{"compound": "Li3Ir2In3", "space_group": "R3m", "system": "(01-15) surface", "method": "r²SCAN+rVV10", "surface energy [J/m2]": 1.26}
{"compound": "monoclinic NaNiO2", "method": "MS2", "spin moment of Ni [μB]": 0.81, "measured": "ordered moment = 1 μB (monoclinic Jahn-Teller distorted layered structure, powder, for Ni, neutron diffraction)"}
{"compound": "HfZrO2", "space_group": "P321", "method": "HSE06", "formation energy [eV/atom]": -2.72}
{"compound": "La2CoMnO6", "space_group": "C2/m, monoclinic", "method": "r²SCAN+U", "mean electron effective mass [m_e]": 1.20}
{"compound": "ScAlN2", "space_group": "Pmc21, orthorhombic", "system": "+1.5% axial strain in the [010] direction", "method": "PET-MAD-S 1.6 (machine-learned potential)", "remark": "doubtful: it relaxed to a cell whose proportions differ from the given one's by over 8%", "volume [Å³/atom]": 12.2}
{"compound": "LiCaAsO4", "space_group": "Cmcm, orthorhombic", "method": "AFQMC on cohesion (with the RPA's size correction)", "cohesive energy by AFQMC [eV per atom]": 4.874, "share of the cohesive energy that comes from correlation [%]": 40}
{"compound": "Nb5AlSb2", "space_group": "I4/mcm, tetragonal", "method": "r2SCAN", "permittivity at 633 nm (ε1)": 0.27, "permittivity at 633 nm (ε2)": 23}
{"compound": "YPd2Sn", "space_group": "Fm-3m, cubic", "system": "(331) surface plane", "method": "r2SCAN", "surface energy [J/m2]": 1.19}
{"compound": "Sc3Ta2N3", "space_group": "I4/mmm", "method": "a learned potential, on a structure that the potential relaxed and DFT didn't", "volume by a learned potential, on a structure that it relaxed and DFT didn't [Å³ per atom]": 13.34, "formation energy by a learned potential, on a structure that it relaxed and DFT didn't [eV per atom]": -1.443, "energy above rivals by a learned potential, on a structure that it relaxed and DFT didn't [meV per atom]": 152}
{"compound": "TaW4CrN6", "space_group": "P-6m2, hexagonal", "method": "r2SCAN", "formation energy [eV/atom]": -0.44}
{"compound": "Pt(111)/LiYF4(101) interface", "method": "r²SCAN+rVV10", "remark": "this method failed a lab check: a work of adhesion's change between two substrates", "work of separation [J/m²]": 0.480, "work of adhesion (at most twice the metal's surface energy) [J/m²]": 0.481, "contact angle [degrees]": 140}
{"compound": "Zr2AgCd", "space_group": "P4mm, tetragonal", "method": "r²SCAN, with faces that a learned potential relaxed and DFT didn't", "formation energy of a 5 nm particle, from slabs that a learned potential relaxed and DFT didn't [eV per atom]": 0.146}
{"compound": "WIr", "space_group": "P4/mmm", "system": "(110) surface, 11.7 Å film", "method": "HSE06", "work function [eV]": 4.77}
{"compound": "Sc3Te2Se2", "space_group": "C2/m, monoclinic", "method": "r²SCAN+rVV10", "bulk modulus [GPa]": 52}
{"compound": "CaCr2Se4", "space_group": "P2/m, monoclinic", "system": "T/K = 600", "method": "r2SCAN", "frequency below which heat is carried (50%) [cm-1]": 75, "frequency below which heat is carried (90%) [cm-1]": 159}
{"compound": "C10H16O10Zn", "space_group": "P-1, triclinic", "system": "free holes", "method": "r²SCAN+SOC", "remark": "The holes are so heavy that they may hop rather than move in bands, which the calculation assumes", "highest power factor over relaxation time (300 K) [×10¹⁰ W/(m K² s)]": 4.4, "highest power factor over relaxation time (600 K) [×10¹⁰ W/(m K² s)]": 5.2, "highest power factor over relaxation time (900 K) [×10¹⁰ W/(m K² s)]": 4.5}
{"compound": "NdBiO4", "space_group": "P2/c, monoclinic", "method": "r2SCAN", "field gradient Vzz (Bi) [×10²¹ V/m²]": -20.9, "field gradient's asymmetry (Bi)": 0.17, "quadrupole coupling size (Bi) [MHz]": 213, "highest NQR line (Bi) [MHz]": 35.5}
{"compound": "MnB4O7", "space_group": "Cmcm, orthorhombic", "method": "r²SCAN+U", "density [g/cm³]": 3.71, "energy above competing phases [meV/atom]": 31}
{"compound": "Zn3ScAlO6", "space_group": "R3m", "method": "r²SCAN shifted to the HSE06 gap", "refractive index at 589 nm (across c)": 1.91, "refractive index at 589 nm (along c)": 1.89}
{"compound": "Mo3Rh2Pt", "space_group": "P-6m2", "method": "MACE-MPA-0 (machine-learned potential)", "elastic constant C44 [GPa]": 104.5, "Poisson's ratio (Hill average)": 0.324, "longitudinal speed of sound in a polycrystal [km/s]": 5.645, "transverse speed of sound in a polycrystal [km/s]": 2.879, "elastic Debye temperature [K]": 389.9}
{"compound": "YMg2CBi", "space_group": "P4/mmm, tetragonal", "method": "r2SCAN", "mean interband ε2 from 800 to 2500 nm": 7.1}
{"compound": "InTe2Se", "space_group": "P21/m, monoclinic", "method": "r²SCAN+rVV10", "elastic constant (C11) [GPa]": 52.3, "elastic constant (C12) [GPa]": 47.3, "elastic constant (C13) [GPa]": 11.4, "elastic constant (C22) [GPa]": 66.5, "elastic constant (C23) [GPa]": 11.1, "elastic constant (C33) [GPa]": 76.5}
{"compound": "Hf3TiAl8", "space_group": "R3m, rhombohedral", "system": "Nb dopant on a Ti site (Nb_Ti), site fraction 1/4", "method": "HSE06", "density of states within about 0.4 eV of the Fermi level [states/eV per atom]": 0.307}
{"compound": "RbNaNpF6", "space_group": "P-31c, trigonal", "method": "r²SCAN+U", "field gradient Vzz (Rb) [×10²¹ V/m²]": -0.90, "field gradient's asymmetry (Rb)": 0.00, "quadrupole coupling size (Rb) [MHz]": 2.91, "highest NQR line (Rb) [MHz]": 1.45, "field gradient Vzz (Na) [×10²¹ V/m²]": 0.23, "field gradient's asymmetry (Na)": 0.00}